PBEsol gives the Ta$_2$WMn (110) surface (space group P4/mmm) (6.6 Å thick film) a specific surface energy of 3.21 J/m^2.

SCAN gives CaPt$_3$B (space group P4mm) (remark: doubtful: it includes the strain energy of another functional's geometry) an E$_f$ of -0.83 eV atom⁻¹.

r2SCAN predicts that Mg$_3$Pd$_{12}$Bi (space group P4/mmm) has a compression modulus of 144 GPa.

r²SCAN+rVV10 shifted to the HSE06 gap gives Mg$_3$Ge$_2$O$_5$(OH)$_4$ (space group P31m) an ordinary index n$_o$ at 589 nm (E ⊥ c) of 1.61 and a c-axis refractive index at 589 nm of 1.65.

a dielectric-dependent hybrid+SOC gives the junction between La$_{0.5}$Bi$_{0.5}$Ga$_{0.5}$Sc$_{0.5}$O$_3$ and SrTiO$_3$, strained to SrTiO$_3$ (001) (remark: this method failed a lab check: barrier for electrons) a conduction band offset ΔE$_c$ (positive if lower in La$_{0.5}$Bi$_{0.5}$Ga$_{0.5}$Sc$_{0.5}$O$_3$) of -0.811 eV.

r2SCAN predicts that Cd4PbS4Se (space group R3m) has a cell volume per atom of 27.7 Å³/atom.

r2SCAN gives NiPt$_5$ (space group P$\bar{6}$2m) a partial DOS of Ni 3d states at E$_F$ per eV and Ni atom of 1.29 and a partial DOS of Pt 5d states at E$_F$ per eV and Pt atom of 1.00.

r²SCAN+rVV10 predicts that C$_5$H$_8$O$_3$S (space group P$\bar{1}$) has a cell volume per atom of 9.0 Å³/atom. Measurements on C5H8O3S (P-1) find a volume of 9.55 Å³/atom (293 K, diffraction).

r²SCAN+rVV10 gives KNa$_2$GdI$_6$ (space group C2) an effective mass of holes at 2° to the a-axis of 1.3 m_e, a hole eff. mass (b direction) of 1.5 m_e and a m$_h$ at 2° to the (001) plane normal of 16 m_e.

r2SCAN gives Ca2Nb2O7 (space group C2/m) a cell length a of 6.799 Å, a lattice constant b of 9.666 Å, a c-axis lattice parameter of 5.479 Å, a mass per unit volume of 3.552 g/cm^3, a mean nearest-neighbour distance of 1.938 Å and an interaxial angle β in the conventional cell of 101.0 °. Experiment gives Ca2Nb2O7 (P21) a density of 4.39 g/cm³.

optB88-vdW gives MnNi (space group P4/mmm) an E$_f$ of -0.17 eV atom⁻¹.

r2SCAN predicts that Hf$_2$ZrBi (space group P4/mmm) has a theoretical electronic band gap of 0.00 eV.

HSE06 gives Ba$_2$CoIr$_3$O$_{12}$ (space group C2/m) a maximum magnitude of the atomic-sphere moment μ(Ir) of 1.10 Bohr magnetons, a maximum magnitude of the atomic-sphere moment μ(Co) of 1.04 Bohr magnetons and a maximum magnitude of the atomic-sphere moment μ(O) of 0.26 Bohr magnetons.

r2SCAN predicts that the Y$_6$GaAl$_2$ (101) surface (space group Immm) (top layer Al, then 2 Y) has a work function φ of 3.27 eV.

r2SCAN predicts that CaInAlS$_4$ (space group Cmcm) (temperature: 600 K) has an ω at 50% κ$_{ph}$ accumulation (100 nm grains) of 54 cm-1 and an ω at 90% κ$_{ph}$ accumulation (100 nm grains) of 171 cm-1.

r2SCAN predicts that Ga$_2$Al$_2$Sb$_2$O$_9$ (space group Pbam) has an average frequency weighted by the Ga partial VDOS of 257 cm-1, an average frequency weighted by the Al partial VDOS of 421 cm-1, an average frequency weighted by the Sb partial VDOS of 168 cm-1 and an average frequency weighted by the O partial VDOS of 475 cm-1.